Y8CTe4S3 (space group R-3m) by r2SCAN meta-GGA => energy above the hull (EAH) 20 meV per atom, cohesive energy Ec 5.39 eV atom⁻¹, density of states at the Fermi energy 0.34 per eV per atom, γ_band 12.8 mJ/(mol K²), crystallographic density Dx 5.64 g/cm³, spin-orbit-corrected formation energy per atom -1.732 eV atom⁻¹
L21 AlMnPd2 by r2SCAN meta-GGA => isochoric molar heat capacity at 50 K 28.8 J/(mol K), isochoric molar heat capacity at 100 K 62.4 J/(mol K), isochoric molar heat capacity at 200 K 86.8 J/(mol K), isochoric molar heat capacity at 298 K 93.6 J/(mol K), isochoric molar heat capacity at 600 K 98.0 J/(mol K), isochoric molar heat capacity at 1000 K 99.2 J/(mol K)
In2AgSr (space group R-3m) by r2SCAN meta-GGA => energy above the hull (EAH) 90 meV per atom, cohesive energy Ec 2.74 eV atom⁻¹, density of states at the Fermi energy 0.39 per eV per atom, γ_band 3.68 mJ/(mol K²), crystallographic density Dx 6.17 g/cm³
amorphous Ge31Sb36Se33 (at.%) by r2SCAN+rVV10 (remark: a learned potential made the glass) => vibrational entropy at 300 K 5.11 k_B per atom, E_ZPE 24.0 meV per atom
Zr3CaN4 (space group P63/mmc) by r2SCAN meta-GGA => energy above the hull (EAH) 19 meV per atom, cohesive energy Ec 6.64 eV atom⁻¹, density of states at the Fermi energy 0.21 per eV per atom, γ_band 3.92 mJ/(mol K²), crystallographic density Dx 6.08 g/cm³
Ga4Ni2CoCa (space group R-3m) by PBEsol+DMFT => Sommerfeld constant 13.256 mJ/(mol K²)
MoWSiGe3 (space group Amm2) by PBEsol+DMFT => Sommerfeld constant 1.788 mJ/(mol K²)
Na2Te (space group Fm-3m) by r2SCAN+rVV10 => vibrational contribution to the entropy at 50 K 17.7 J/(mol K), vibrational contribution to the entropy at 100 K 48.6 J/(mol K), vibrational contribution to the entropy at 200 K 93.0 J/(mol K), vibrational contribution to the entropy at 298 K 121.5 J/(mol K), vibrational contribution to the entropy at 600 K 172.8 J/(mol K), vibrational contribution to the entropy at 1000 K 210.9 J/(mol K)
Co2Fe15Nd2 (space group R-3m) by r2SCAN meta-GGA => energy above the hull (EAH) 110 meV per atom, density of states at the Fermi energy 0.64 per eV per atom, γ_band 28.5 mJ/(mol K²), crystallographic density Dx 7.73 g/cm³, total magnetization excluding 4f moments 42.08 μB per formula unit
CaVO3 (space group C2/m) by r2SCAN meta-GGA => energy above the hull (EAH) 7 meV per atom, cohesive energy Ec 6.07 eV atom⁻¹, density of states at the Fermi energy 0.29 per eV per atom, γ_band 3.35 mJ/(mol K²), crystallographic density Dx 4.32 g/cm³; vs measured: CaVO3 (Pnma): Sommerfeld coefficient = 9.25 mJ/(mol K²) (below 20 K, by heat-pulse calorimetry, on a polycrystal); CaVO3 (perovskite type, Pnma): density = 4.291 g/cm³ (X-ray cell volume)
ZnPtRhSr2 (space group Imm2) by r2SCAN meta-GGA => energy above the hull (EAH) 0.0 meV per atom, cohesive energy Ec 3.86 eV atom⁻¹, density of states at the Fermi energy 0.35 per eV per atom, γ_band 4.15 mJ/(mol K²), crystallographic density Dx 7.80 g/cm³, spin-orbit-corrected formation energy per atom -0.607 eV atom⁻¹
MoV2S5Te (space group P3m1) by PBEsol+DMFT => Sommerfeld constant 40.149 mJ/(mol K²)